Crystal	Space group	System	Theory	Remark	Result	measured
HfIr₉Ti₂	P3̄m1	-	DFT-PBEsol	-	directionally averaged linear coefficient of thermal expansion (CTE) at 300 K 6.560 ppm/°C; macroscopic Grüneisen parameter at 300 K 2.277; constant-pressure heat capacity (Cp) at 300 K 294.1 J/(mol K); 298.15 K entropy 406.7 J/(mol K)	-
AgAl₃Cu₂O₆	C2/m	-	PET-OMAD-S (machine-learned potential)	-	directionally averaged linear coefficient of thermal expansion (CTE) at 300 K 7.308 ppm/°C; macroscopic Grüneisen parameter at 300 K 1.238; constant-pressure heat capacity (Cp) at 300 K 219.0 J/(mol K); 298.15 K entropy 208.4 J/(mol K)	-
Li₅Na	P6̄2m	-	DFT-PBEsol	-	directionally averaged linear coefficient of thermal expansion (CTE) at 300 K 39.93 ppm/°C; macroscopic Grüneisen parameter at 300 K 0.871; constant-pressure heat capacity (Cp) at 300 K 144.90 J/(mol K); 298.15 K entropy 182.40 J/(mol K)	-
Au₃Rh	Pm3̄m	-	PET-OMAD-S (machine-learned potential)	-	directionally averaged linear coefficient of thermal expansion (CTE) at 300 K 13.08 ppm/°C; macroscopic Grüneisen parameter at 300 K 2.923; constant-pressure heat capacity (Cp) at 300 K 100.48 J/(mol K); 298.15 K entropy 169.80 J/(mol K)	-
Ca₂O₆PtSn	C2/m	-	DFT-r2SCAN	-	directionally averaged linear coefficient of thermal expansion (CTE) at 300 K 7.685 ppm/°C; macroscopic Grüneisen parameter at 300 K 1.350; constant-pressure heat capacity (Cp) at 300 K 193.7 J/(mol K); 298.15 K entropy 182.7 J/(mol K)	-
K3La2YTe6	C2/m	-	PET-OMAD-S (machine-learned potential)	-	directionally averaged linear coefficient of thermal expansion (CTE) at 300 K 19.47 ppm/°C; macroscopic Grüneisen parameter at 300 K 1.332; constant-pressure heat capacity (Cp) at 300 K 300.8 J/(mol K); 298.15 K entropy 574.7 J/(mol K)	-
antiperovskite BiCa₃N	Pm3̄m	-	DFT-r2SCAN	-	directionally averaged linear coefficient of thermal expansion (CTE) at 300 K 12.77 ppm/°C; macroscopic Grüneisen parameter at 300 K 1.412; constant-pressure heat capacity (Cp) at 300 K 115.75 J/(mol K); 298.15 K entropy 157.65 J/(mol K)	-
B2 AlRu	Pm3̄m	-	DFT-r2SCAN	-	directionally averaged linear coefficient of thermal expansion (CTE) at 300 K 7.673 ppm/°C; macroscopic Grüneisen parameter at 300 K 1.815; constant-pressure heat capacity (Cp) at 300 K 45.78 J/(mol K); 298.15 K entropy 50.18 J/(mol K)	-
Al₉TiY₂	P3̄m1	-	PET-OMAD-S (machine-learned potential)	-	directionally averaged linear coefficient of thermal expansion (CTE) at 300 K 12.69 ppm/°C; macroscopic Grüneisen parameter at 300 K 1.447; constant-pressure heat capacity (Cp) at 300 K 276.2 J/(mol K); 298.15 K entropy 313.8 J/(mol K)	-
rock-salt HNa	-	-	PET-OMAD-S (machine-learned potential)	doubtful	directionally averaged linear coefficient of thermal expansion (CTE) at 300 K 45.25 ppm/°C; macroscopic Grüneisen parameter at 300 K 1.428; constant-pressure heat capacity (Cp) at 300 K 36.64 J/(mol K); 298.15 K entropy 39.32 J/(mol K)	linear thermal expansion coefficient 64 10⁻⁶/K (295 K, quoted from Handbook of Physical Quantities), heat capacity 36.4 J/(mol K) (298.15 K, evaluated compilation), standard entropy 40 J/(mol K) (cubic, 298 K)
zinc-blende GeSi	-	under an applied pressure of 6 GPa	DFT-PBEsol	-	directionally averaged linear coefficient of thermal expansion (CTE) at 300 K 2.084 ppm/°C; macroscopic Grüneisen parameter at 300 K 0.380; constant-pressure heat capacity (Cp) at 300 K 42.22 J/(mol K); 298.15 K entropy 49.90 J/(mol K)	-
InN₅Sc₄	Immm	-	DFT-PBEsol	-	directionally averaged linear coefficient of thermal expansion (CTE) at 300 K 8.404 ppm/°C; constant-pressure heat capacity (Cp) at 300 K 197.2 J/(mol K); 298.15 K entropy 175.1 J/(mol K)	-
AsAuSr	P6₃/mmc	-	DFT-PBEsol	-	directionally averaged linear coefficient of thermal expansion (CTE) at 300 K 14.84 ppm/°C; linear thermal expansion coefficient perpendicular to the c axis at 300 K 12.06 ppm/°C; αc at 300 K 20.39 ppm/°C; macroscopic Grüneisen parameter at 300 K 1.561; constant-pressure heat capacity (Cp) at 300 K 74.34 J/(mol K); 298.15 K entropy 132.90 J/(mol K)	-
Al₃GaO₆	Cm	-	PET-OMAD-S (machine-learned potential)	-	directionally averaged linear coefficient of thermal expansion (CTE) at 300 K 5.523 ppm/°C; macroscopic Grüneisen parameter at 300 K 1.026; constant-pressure heat capacity (Cp) at 300 K 169.7 J/(mol K); 298.15 K entropy 134.9 J/(mol K)	-
HfInN₂	P4/mmm	-	DFT-PBEsol	-	directionally averaged linear coefficient of thermal expansion (CTE) at 300 K 9.695 ppm/°C; macroscopic Grüneisen parameter at 300 K 2.068; constant-pressure heat capacity (Cp) at 300 K 86.76 J/(mol K); 298.15 K entropy 100.36 J/(mol K)	-